Values from experiment

[lab-measured] KLiCrO4 (Pna21, Z = 8, diffraction): cell volume = 840.3 Å³